| Compound | Symmetry | Case | lab value | Theory | Remark | Result |
|---|---|---|---|---|---|---|
| beta-PbO | - | at a temperature of 300 K | - | r²SCAN+rVV10 | - | phonon frequency below which 50% of the heat is carried 34 cm⁻¹; phonon frequency below which 90% of the heat is carried 255 cm⁻¹ |
| La-Pt-Au compound La4PtAu3 | Pmm2, orthorhombic | - | - | r2SCAN | - | electron occupation of the 5d subshell per gold atom 9.5; Au 5d-band center vs. E_F (occupied states) -5.06 eV |
| YCoGe | Pnma | - | - | r2SCAN | - | C11 183 GPa; C12 36.5 GPa; C13 57.4 GPa; C22 204 GPa; C23 70.9 GPa; C33 132 GPa |
| Zr-Ti-In compound Zr2Ti2In | I4/mmm, tetragonal | - | - | r2SCAN | - | interband imaginary permittivity ε″ at 3 eV 15; interband imaginary permittivity ε″ at 5 eV 7.4 |
| AlGa3GeAs2Se | Cm, monoclinic | - | - | HSE06 | - | D_calc 4.754 g/cm^3; avg. NN distance r_NN 2.445 angstrom; unit-cell parameter a 8.078 angstrom; unit cell dimension b 8.083 angstrom; cell parameter along the c axis 7.009 angstrom; conventional-cell β 124.9 deg |
| Mg-Ni-Pt compound Mg4NiPt5 | P4/mmm, tetragonal | - | - | r2SCAN | - | spontaneous magnetization 0.10 T; spin polarization at the Fermi level -49 % |
| hafnium iron telluride Hf6FeTe2 | P-62m, hexagonal | - | - | r2SCAN | - | d ln M/d ln V 4.71; bulk modulus −V(∂P/∂V) 128 GPa |
| HfGeBr4Cl2 (001) surface | P1, triclinic | - | - | r2SCAN | - | specific surface energy 0.02 J/m² |
| CaTaO2N | Pmc2_1, orthorhombic | - | CaTaO2N (orthorhombic perovskite, Pnma): band gap 2.4 eV (powder, diffuse reflectance) | HSEsol | - | calculated bandgap 2.60 eV |
| Fr2RbBiCl6 | P21/c | - | - | r²SCAN+rVV10 | - | Bi–Cl nearest-neighbor distance 2.71 angstrom; Rb–Cl nearest-neighbor distance 3.13 angstrom; Fr–Cl nearest-neighbor distance 3.53 angstrom |
| zinc oxide ZnO | P6_3mc, hexagonal | nitrogen incorporated on the oxygen sublattice (NO), 2b site (1/3, 2/3, 0.96) | ZnO (wurtzite, P63mc): defect level above the valence band 0.209 eV (for N, acceptor, bulk ZnO, DAP photoluminescence) | r²SCAN with HSE06 band edges | further charges may be stable | E(−1/0) - E_VBM 1.65 eV; E_CBM - E(−1/0) 0.79 eV |
| silver platinum fluoride AgPtF6 | C2/m, monoclinic | - | - | HSE06 | - | calculated smallest direct gap 1.53 eV |
| Tm-Mn compound Tm6Mn23 | Fm-3m, cubic | - | - | r2SCAN | - | g(E_F) 0.44 per eV per atom |
| Ni-Ru-Co compound NiRu3Co2 | Amm2, orthorhombic | - | - | SevenNet-l3i5 (machine-learned potential) | - | wavenumber of the lowest-lying optical phonon at the Brillouin zone centre (negative if imaginary) 74.24 cm⁻¹ |
| arsenopyrite-type RuSbS | - | - | - | r2SCAN | - | isotropic average of the static dielectric tensor 26.8; average polar optical phonon energy ħω_po 33 meV; average phonon energy ⟨ħω⟩ 28 meV |
| scandium carbide Sc4C3 | I4/mmm, tetragonal | - | Sc4C3 (I-43d): bulk modulus 157 GPa | r2SCAN | - | bulk elastic modulus 132 GPa |